According to DFT (r2SCAN), PbHfO3 in R3m (-1.5% biaxial strain parallel to (0001)) has an energy relative to the unstrained cell of 6.479 meV/atom and a mean in-plane stress, positive in tension of -4.696 GPa.
According to r²SCAN with HSE06 band edges, Li on Rb's site in Rb2Li14Pb3O14 in Immm (in the growth that favours it most) has a formation energy with Fermi level at valence band top (charge 0) of 0.72 eV.
According to DD-RSH-CAM with spin-orbit coupling, α-quartz GeO2 has a theoretical band gap of 7.9 eV. In experiments on it, the band gap is 6.6 eV (hexagonal, quartz type).
At the DFT (r2SCAN) level, švenekite (CaH4As2O8) shows a volume of 11 Å³ per atom. Experimentally, it has a volume of 10.99 Å³/atom (diffraction).
According to r²SCAN+rVV10, Rb2NaPBr6 in Fm-3m has a volume of 31 Å³ per atom.
At the DFT (r2SCAN) level, Sc4SeS3 in P6_3/mmc shows a daylight through a 10 nm film of 69 %, a width of hyperbolic range of 0.00 eV and a mean interband ε2 from 800 to 2500 nm of 33.
According to DFT (r2SCAN), Mn2As in Pnma has a field gradient Vzz (As) of 5.32 ×10²¹ V/m², a field gradient's asymmetry (As) of 0.37, a quadrupole coupling size (As) of 40.0 MHz and a highest NQR line (As) of 20.5 MHz.
At the rVV10 level, PtTe5 in Cmmm (at 4.5 gigapascals) shows a lowest optical phonon at the zone centre (negative if imaginary) of 24.94 cm⁻¹.